r²SCAN gives BaCa2Zn in P4mm an abs. cross section per particle volume (small sphere in water, 400–700 nm) of 47 μm²/μm³ and an abs. cross section per particle volume (small sphere in water, 700–1350 nm) of 5.9 μm²/μm³. r²SCAN predicts that BaAg6Sb2 in P4/mmm has a R(450 nm) of 49 %, a R(550 nm) of 47 %, a R(633 nm) of 43 % and a R(650 nm) of 43 %. r²SCAN predicts that a random alloy of ZnTi0.875Ge0.125O3 in R-3 has a ΔE_mix of 5.8 meV atom⁻¹, an interaction parameter Ω of 0.266 eV per shared site, a density ρ of 5.33 g/cm^3 and a (V − V_Vegard)/V_Vegard of 0.0 %. Experiment gives BaCo2P2 (I4/mmm) a Debye temperature of 359 K (ThCr2Si2-type tetragonal, ceramic, calorimetric, relaxation calorimetry). r²SCAN predicts that BaCo2P2 in I4/mmm (remark: metallic, and in good metals electrons carry most of the heat) has a B/G ratio of 1.65, a longitudinal acoustic velocity of 5.24 km/s, a transverse sound velocity of 3.03 km/s, a v_m of 3.36 km/s, a T_Debye of 383 K and a κ_min of 0.92 W m-1 K-1. BLYP predicts that CdPdAu6 in I4/mmm has a V/N of 19 A^3/atom. r2SCAN+U gives SrLaFeRuO6 in Pc a ΔE to next VB (same spin) of 0.00 eV. r2SCAN with HSE06 band edges predicts that Tm_{Na} in NaErO2 in C2/c (Wyckoff 4e, fractional coordinates (0, 0.82, 0.25), defect formation energy minimized over allowed chemical potentials) (remark: further charges may be stable) has a defect formation energy at mid-gap of -1.05 eV. r2SCAN+U gives BaMo2F8 in Immm a Mo–F nearest-neighbor distance of 2.02 Å and a Ba–F nearest-neighbor distance of 2.82 Å. r2SCAN+U+rVV10 predicts that Rb3Ag2FeCl9 in P-3m1 has a formation energy per atom of -1.4 eV/atom. r²SCAN predicts that NaZn(BH4)3 in P21/c has a stiffness matrix element C11 of 17.9 GPa, a stiffness matrix element C12 of 6.2 GPa, a stiffness matrix element C13 of 7.7 GPa, a stiffness matrix element C22 of 18.3 GPa, a stiffness matrix element C23 of 4.7 GPa and a stiffness matrix element C33 of 23.3 GPa. r²SCAN predicts that La2RhPd3Sn4 in P-4m2 has an Im ε_inter at ħω = 0.5 eV of 82, an Im ε_inter at ħω = 0.75 eV of 36, an Im ε_inter at ħω = 1 eV of 23, an Im ε_inter at ħω = 1.25 eV of 18, an Im ε_inter at ħω = 1.5 eV of 20 and an Im ε_inter at ħω = 2 eV of 14. r²SCAN predicts that Be2Sn2AsP3 in C2 (calculated at 300 K) has a frequency below which phonons contribute 50% of κ_L of 55 cm-1 and a frequency below which phonons contribute 90% of κ_L of 91 cm-1. r²SCAN predicts that La2Y in R-3m has an unscreened intraband plasma energy of 3.22 eV, a lowest of the three principal unscreened plasma energies of 3.15 eV, a lowest plasmon energy of 9.63 eV, a plasmonic FOM (−Re ε/Im ε) at 633 nm of 0.57, a solar absorptance of an opaque sample of 32 % and a visible light transmittance of a 10 nm film of 22 %. r2SCAN+U gives CoCr3(PO4)4 in Pm a N_V (300 K) of 1.6e+20 cm^-3, a ΔE to next VB (same spin) of 0.11 eV and an energy separation between the spin-up and spin-down valence-band maxima of 0.89 eV. WC gives Nb4Mn4Ni4Tl3Ga in P-43m (remark: not the ground state) a D(E) averaged from about 0.4 eV below to about 0.4 eV above E_F of 1.165 states/eV per atom, a spin polarization near the Fermi level of -28.91 % and a maximum local spin moment of 2.175 μ_B. r2SCAN + SOC gives AcCuZr2N4 in Cmcm a spin-splitting energy ΔE (VB) of 0.00 meV, a spin-splitting coefficient α_VB of 0.00 eV Å, a spin splitting of the conduction band of 0.00 meV and a conduction band spin splitting parameter α_c of 0.00 eV Å. r²SCAN gives NaLi3Mg4F12 in Im-3 an electron effective mass of 0.61 m₀. r²SCAN predicts that LiInRh4O8 in F-43m (remark: signs depend on the cell's orientation) has an ionic contribution to the Pockels coefficient r41 of -0.18 pm/V. r²SCAN predicts that ZrNi2In5 in I4/mmm has a D(E) averaged from about 0.2 eV below to about 0.2 eV above E_F of 0.354 states/eV per atom. GW (G0W0@r2SCAN) gives VRhSn in F-43m (using the TaRhSn cell parameters) a computed energy band gap of 0.7 eV. r2SCAN+rVV10 gives Al2CuInO5 in P3m1 (using the Sc2CuInO5 cell parameters) (remark: doubtful) a spin polarization near the Fermi level of -61.79 %. r²SCAN predicts that La2ScZn in Imm2 has a modulus of rigidity (G) of 24.6 GPa, a modulus of elasticity of 61.2 GPa, a lateral contraction ratio ν of 0.24, a density ρ of 5.69 g/cm^3, a bulk modulus under hydrostatic loading of 39.3 GPa and an elastic anisotropy (universal index) of 0.35. r2SCAN+rVV10 with HSE06 band edges gives H_{i} in RbBSe3 in P21/c an E(0/+1) - E_VBM of 0.65 eV, an E_CBM - E(0/+1) of 1.85 eV, an E(−1/0) - E_VBM of 0.75 eV and an E_CBM - E(−1/0) of 1.75 eV. r²SCAN gives AgGa5Se4S4 in P-42m an rms displacement of Ag along c at 298 K of 0.131 Å, a root mean square atomic displacement (Ag, ⊥ c, 298 K) of 0.170 Å, an rms displacement of Ga along c at 298 K of 0.109 Å, a root mean square atomic displacement (Ga, ⊥ c, 298 K) of 0.100 Å, an rms displacement of Se along c at 298 K of 0.108 Å and a root mean square atomic displacement (Se, ⊥ c, 298 K) of 0.113 Å. r²SCAN gives a neutral Sr-on-Sn antisite (site 3 of 3) in SrNb6Sn6 in P6/mmm (26-atom cell, from the pure elements) a formation energy of 1.1 eV. r²SCAN gives Tl4ZnNb2O8 in C2/m a computed Kane parameter E_p for the transition across the lowest direct bandgap of 0.22 eV. r2SCAN+rVV10 predicts that ferroelectric orthorhombic HfO2 (100) with a rhombohedral NiTiO3 (10-11) overlayer has a work of separation of 1.94 J/m2, a closest atomic contact across the interface of 1.93 Å and a dipole potential step across the interface of -1.18 eV. r2SCAN + SOC gives mobile electrons in KLaS2 in R-3m a thermopower at 600 K for a doping level of 1e+18 cm⁻³ of -648 uV/K, a thermopower at 600 K for a doping level of 1e+19 cm⁻³ of -451 uV/K, a thermopower at 600 K for a doping level of 1e+20 cm⁻³ of -257 uV/K and a thermopower at 600 K for a doping level of 1e+21 cm⁻³ of -95 uV/K. r²SCAN gives PdPtAs4 in P21/c a cell length a of 6.019 Å, a b-axis lattice constant of 6.017 Å, a unit cell dimension c of 6.017 Å, a density ρ of 9.162 g/cm^3, an average nearest-neighbor distance ⟨d_NN⟩ of 2.449 Å and a conventional unit cell angle β of 90.12 deg. r2SCAN with HSE06 band edges predicts that Nb_{Zr} in ZrSi2O6 in C2/c has a number of unpaired electrons in the +1 charge state of 0.00, a number of unpaired electrons in the 0 charge state of 1, a number of unpaired electrons in the -1 charge state of 2 and a number of unpaired electrons in the -2 charge state of 3. r²SCAN predicts that the (110) surface of AgZnTe2 in I-42d (8.8 Å thick film) has a D(E) averaged from about 0.2 eV below to about 0.2 eV above E_F of 0.642 states/eV per atom. r2SCAN + SOC gives Y6PdBr10 in P-1 (remark: The undoped crystal's own electrons and holes change the coefficient by 10 μV/K or more up to 10¹⁹ per cm³ at 600 K and up to 10²⁰ at 900 K, and the second set's often at heavier doping and lower temperature too. Those values, of which some even have their sign reversed, hang on the gap, and on giving electrons and holes the same relaxation time. r2SCAN usually makes a gap too narrow. HSE06 gives these bands a gap of 0.72 eV) an undoped Seebeck coefficient along the best-conducting direction at 300 K of -393 uV/K, an undoped Seebeck coefficient along the best-conducting direction at 600 K of -228 uV/K, an undoped Seebeck coefficient along the best-conducting direction at 900 K of -225 uV/K, a S (undoped, second-best conducting axis, 300 K) of -148 uV/K, a S (undoped, second-best conducting axis, 600 K) of -221 uV/K and a S (undoped, second-best conducting axis, 900 K) of -210 uV/K.